Simulation summary

- Na2Sc2ZrSe6 [C2/m]: r²SCAN+rVV10 calculated least direct gap 1.95 eV
- LiAlSi₄O₁₀ petalite: HSE calculated least direct gap 7.33 eV, calculated band gap with spin-orbit coupling 7.25 eV
- C₉H₆N₂O [P1̄]: r²SCAN+rVV10 calculated least direct gap 3.48 eV
- Li2InAlSi2 [I-42d]: r²SCAN+rVV10 calculated least direct gap 0.36 eV
- Fr₄KF₅ [I4/m]: HSE calculated least direct gap 6.48 eV, calculated band gap with spin-orbit coupling 6.16 eV, calculated least direct gap with spin-orbit coupling 6.25 eV
- MgZn3S4 [C2]: HSE calculated least direct gap 3.20 eV [measured: Zn0.75Mg0.25S (alloy, P63mc): band gap = 3.95 eV (film, 300 K, optical transmission)]
- NaAg₃HfSe₄ [P4̄3m]: r²SCAN+rVV10 calculated least direct gap 1.93 eV, calculated band gap with spin-orbit coupling 1.49 eV
- Li₂Cr(PO₄)₂ [Cc]: HSE calculated least direct gap 1.89 eV
- Ca₃Mn₂Cu₂P₄ [P3̄m1]: HSE calculated least direct gap 0.48 eV
- Cs₃Y₂(NH₂)₉ [R3̄c]: HSE calculated least direct gap 4.15 eV, calculated band gap with spin-orbit coupling 4.15 eV
- monobasic potassium phosphate (KH₂PO₄) [P2/c]: r²SCAN calculated least direct gap 5.66 eV [measured: KH2PO4 (tetragonal paraelectric, I-42d): band gap = 7.6 eV]
- scandium oxide fluoride (ScOF) [Pbca]: HSE calculated least direct gap 6.55 eV, calculated band gap with spin-orbit coupling 6.53 eV